We ran PET-OMAD-S (machine-learned potential) on trigonal ordered Mg0.5Cd0.5S (P3m1) and found that its standard entropy at 298.15 K is 63.52 J/(mol K).
We ran LDA on CsI (Fm-3m) and found that its mean coefficient of linear thermal expansion at T = 300 K is 29.25 ppm/K, its heat-capacity-weighted average of the mode Grüneisen parameters at 300 K is 1.484, its C_P(T = 300 K) is 51.50 J/(mol K) and its standard entropy at 298.15 K is 121.04 J/(mol K). Measurements on CsI (Pm-3m) find a linear thermal expansion coefficient of 49 10⁻⁶/K (295 K), a Grüneisen parameter of 2.01, a heat capacity of 52.8 J/(mol K) (298.15 K, evaluated compilation) and a standard entropy of 127 J/(mol K) (298 K).
We ran r2SCAN, quasi-harmonic to first order, at constant pressure, with the electrons' part, if any on ThPaC2 (R-3m) and found that its r2SCAN isobaric heat capacity at 300 K is 92.8 J/(mol K).
We ran a learned potential, harmonic, on a structure that the potential relaxed and DFT didn't on hexagonal HfZrGa (P63/mmc) and found that its ω_upper/ω_lower of the lowest phonon gap (MLIP, 1 if none) is 1, its ZPE (MLIP) is 25.8 meV atom⁻¹ and its vibrational entropy at 298 K from a machine-learning potential is 112.5 J/(mol K).
When skutterudite SrOs4Sb12 is calculated with PBEsol, quasi-harmonic to first order, at constant pressure, with the electrons' part, if any, the constant-pressure heat capacity at 300 K calculated with PBEsol is 422 J/(mol K).
When hexagonal Zr5NiBi3 (P63/mcm) is calculated with PBEsol, quasi-harmonic to first order, at constant pressure, with the electrons' part, if any, the constant-pressure heat capacity at 300 K calculated with PBEsol is 225.0 J/(mol K).
When tetragonal ThTcPO (P4/nmm) is calculated with PBEsol, quasi-harmonic to first order, at constant pressure, the constant-pressure heat capacity at 300 K calculated with PBEsol is 89.6 J/(mol K).
We ran PET-OMAD-S (machine-learned potential) on cubic ordered Zn0.25Cd0.75Te (P-43m) and found that its mean coefficient of linear thermal expansion at T = 300 K is 9.107 ppm/K, its heat-capacity-weighted average of the mode Grüneisen parameters at 300 K is 0.932, its C_P(T = 300 K) is 48.92 J/(mol K) and its standard entropy at 298.15 K is 91.04 J/(mol K).
We ran a learned potential, harmonic, on a structure that the potential relaxed and DFT didn't on Li2BeF4 (Cmcm) and found that its ω_upper/ω_lower of the lowest phonon gap (MLIP, 1 if none) is 1.13, its ZPE (MLIP) is 72.3 meV atom⁻¹ and its vibrational entropy at 298 K from a machine-learning potential is 123.9 J/(mol K). In experiments on Li2BeF4 (phenacite type, R-3), the standard entropy is 130.58 J/(mol K) (298.15 K, derived from emf and calorimetric data).
We ran PBEsol, harmonic, at constant volume on cubic CaSn3 (Pm-3m) and found that its constant-volume heat capacity at 298 K (PBEsol, harmonic approximation) is 97.6 J/(mol K).
When La2Hg6Cd8Zn3 (R-3m) is calculated with a learned potential, quasi-harmonic to first order, at constant pressure, on a structure that the potential relaxed and DFT didn't, the C_p at 300 K (MLIP) is 492 J/(mol K).
When D022 VAl3 (I4/mmm) is calculated with PET-OMAD-S (machine-learned potential), the mean coefficient of linear thermal expansion at T = 300 K is 12.43 ppm/K, the heat-capacity-weighted average of the mode Grüneisen parameters at 300 K is 1.729, the C_P(T = 300 K) is 88.04 J/(mol K) and the standard entropy at 298.15 K is 84.96 J/(mol K).
When cubic LiSn3 (F-43m) is calculated with r2SCAN, quasi-harmonic to first order, at constant pressure, with the electrons' part, if any, the r2SCAN isobaric heat capacity at 300 K is 96.4 J/(mol K).
We ran GGA-PBEsol on trigonal GaB2P3 (P3m1) and found that its standard entropy at 298.15 K is 95.16 J/(mol K).
When alpha-Ti (at a pressure of 5 GPa) is calculated with GGA-PBEsol, the lowest optical phonon frequency at Γ (imaginary shown as negative) is 123.7 cm-1, the mean coefficient of linear thermal expansion at T = 300 K is 5.878 ppm/K, the heat-capacity-weighted average of the mode Grüneisen parameters at 300 K is 0.969, the C_P(T = 300 K) is 24.05 J/(mol K) and the standard entropy at 298.15 K is 30.75 J/(mol K). Measurements on Ti (P63/mmc) at ambient pressure find a linear thermal expansion coefficient of 8.6 10⁻⁶/K (mean value), a Grüneisen parameter of 1.18 (at normal volume (V/V0 = 1)) and a heat capacity of 25 J/(mol K) (298.15 K, evaluated compilation). Measurements on Ti (α, P63/mmc) at ambient pressure find a standard entropy of 30.65 J/(mol K) (298 K).
When tetragonal KLiTe (P4/nmm) is calculated with PET-OMAD-S (machine-learned potential), the standard entropy at 298.15 K is 115.83 J/(mol K).